DFT results

In experiments on Mo0.5W0.5S2 (alloy, P63/mmc), the smallest direct gap is 1.86 eV (300 K, A exciton transition energy, exciton binding not added). In experiments on MoWS4 (alloy, P63/mmc), the band gap is 1.4 eV (photoluminescence at ambient conditions). MoWS4 [P-6m2, No. 187] was studied in HSE06+D3, where its calculated direct band gap equals 2.11 eV, its calculated E_gap with SO coupling equals 1.67 eV, its density ρ equals 6.19 g/cc and its energy above the convex hull of competing phases equals 43 meV atom⁻¹.